First-principles data

Formula  Space group  Method  Result  expt.
t-HfO₂  -  r²SCAN, harmonic, at constant volume  harmonic heat capacity at 298 K by r2SCAN 56.7 J/(mol K)  HfO2 (P21/c): heat capacity 60.3 J/(mol K) (298.15 K, evaluated compilation)
Fe2Ni3  I4/mmm  r²SCAN, quasi-harmonic to first order, at constant pressure, with the electrons' part, if any  heat capacity at constant pressure at 300 K by r2SCAN 119.5 J/(mol K)  -
orthorhombic RuICl₂  Cmcm  r²SCAN+rVV10  energy above hull 19 meV/atom; cohesive energy 3.27 eV/atom; states at Fermi level 0.69 per eV per atom; unenhanced Sommerfeld coefficient 6.48 mJ/(mol K²); density 4.75 g/cm³; formation energy with spin-orbit coupling -0.579 eV/atom  -
La5YAu6  Immm  r²SCAN  energy above hull 64 meV/atom; cohesive energy 4.54 eV/atom; states at Fermi level 0.72 per eV per atom; unenhanced Sommerfeld coefficient 20.3 mJ/(mol K²); density 10.41 g/cm³; formation energy with spin-orbit coupling -0.866 eV/atom  -
orthorhombic AlVNb  Pnma  r²SCAN  energy above hull 146 meV/atom; cohesive energy 5.11 eV/atom; states at Fermi level 0.82 per eV per atom; unenhanced Sommerfeld coefficient 5.82 mJ/(mol K²); density 5.93 g/cm³  -
orthorhombic MnCr  Imma  r²SCAN  energy above hull 22 meV/atom; cohesive energy 3.34 eV/atom; states at Fermi level 0.45 per eV per atom; unenhanced Sommerfeld coefficient 2.12 mJ/(mol K²); density 6.23 g/cm³  -